Computed values

- thallium lanthanum oxide TlLaO$_{3}$ in Pnma: DFT-r2SCAN computed electronic band gap 1.29 eV
- RbK₃Ag₂Sb₂ in Pm, No. 6: DFT-HSE06 computed electronic band gap 1.69 eV
- LuAc2SbO7 in Imma: DFT-HSE06 computed electronic band gap 4.01 eV
- Ta-Nb-Mn compound Ta$_{2}$Nb$_{2}$Mn in I4/mmm, (110) facet, 8.9 Å thick film: r2SCAN+rVV10 computed electronic band gap 0.00 eV
- C$_{11}$H$_{8}$N$_{3}$NiS$_{4}$ in P$\bar{1}$: r2SCAN+rVV10 computed electronic band gap 0.42 eV
- cesium barium rhodium fluoride CsBaRhF$_{6}$ in F$\bar{4}$3m: DFT-r2SCAN computed electronic band gap 2.77 eV
- TmCrGe in Cmcm: DFT-r2SCAN (remark: 4f levels left out) computed electronic band gap 0.00 eV
- Li$_{5}$Br$_{4}$F in R$\bar{3}$m: DFT-HSE06 computed electronic band gap 5.67 eV
- calcium neodymium aluminum oxide CaNdAlO$_{4}$ in Cmcm: DFT-HSE06 (remark: 4f levels left out) computed electronic band gap 4.69 eV
- thortveitite-type Mg2As2O7 in C2/m: an optimally tuned hybrid with spin-orbit coupling computed electronic band gap 7.10 eV
- strontium copper lanthanum selenide SrCuLaSe$_{3}$ in P2$_{1}$/m: DFT-HSE06 computed electronic band gap 1.51 eV
- MgZnTe2 in P-4m2: DFT-HSE06 computed electronic band gap 2.47 eV
- AlBN$_{2}$ in P3m1: DFT-r2SCAN computed electronic band gap 4.90 eV
- cesium neptunium fluoride Cs$_{2}$NpF$_{8}$ in I4/mmm: DFT-r2SCAN computed electronic band gap 0.89 eV
- ZnNi$_{2}$O$_{5}$ in C2/m: r2SCAN+U computed electronic band gap 0.00 eV
- PbBi$_{6}$O$_{20}$P$_{4}$ in P$\bar{1}$: DFT-r2SCAN computed electronic band gap 3.94 eV
- magnesium mercury sulfide Mg$_{2}$Hg$_{5}$S$_{7}$ in R3m: TASK computed electronic band gap 1.00 eV
- trirutile Ta$_{2}$MgO$_{6}$: r2SCAN0 computed electronic band gap 5.59 eV; vs observed: optical gap = 4.28 eV (at an unstated temperature, from the absorption edge in transmission, on a single crystal)
- beta-GaLiO$_{2}$: r2SCAN0 computed electronic band gap 6.32 eV; vs observed: band gap = 5.6 eV (orthorhombic)
- Ba-Mg-In-Ga compound Ba$_{3}$Mg$_{3}$In$_{2}$Ga in P$\bar{6}$2m, under biaxial strain of +3% in the (11$\bar{2}$0) plane, other dimensions fixed: TM computed electronic band gap 0.00 eV
- Hf$_{2}$Co$_{4}$Si$_{3}$Ge in Amm2: DFT-HSE06 computed electronic band gap 0.00 eV
- strontium tin bromide SrSnBr$_{4}$ in P2/m: DFT-HSE06 computed electronic band gap 3.33 eV
- InBa$_{2}$SbSe$_{5}$ in Cmc2$_{1}$, geometry from r2SCAN plus rVV10 nonlocal correlation: QSGW computed electronic band gap 2.08 eV; vs observed: optical gap = 1.92 eV (at an unstated temperature)
- V$_{4}$B$_{3}$N in Cmcm: DFT-r2SCAN computed electronic band gap 0.00 eV
- Mn4H7 in P63/mmc: DFT-HSE06 computed electronic band gap 2.18 eV
- Hf2Pt2Sn in P4/mbm: DFT-r2SCAN computed electronic band gap 0.00 eV
- Fe-Co-Ni compound Fe$_{5}$Co$_{2}$Ni in R3m: HSEsol computed electronic band gap 0.00 eV
- ZrSi$_{2}$O$_{6}$ in P$\bar{3}$1m: DFT-PBEsol computed electronic band gap 3.77 eV
- Ti6HfNb2In3 in Cmmm, +2.4% biaxial strain in the (001) plane, other dimensions held: HSE12+SOC computed electronic band gap 0.00 eV
- lutetium aluminum indium oxide Lu$_{2}$AlInO$_{6}$ in P2$_{1}$/c: AM05 computed electronic band gap 3.89 eV
- CH$_{5}$S in Cc: DFT-HSE06 computed electronic band gap 0.00 eV
- RbAuSe2 in P4/mbm: DFT-HSE06 computed electronic band gap 1.77 eV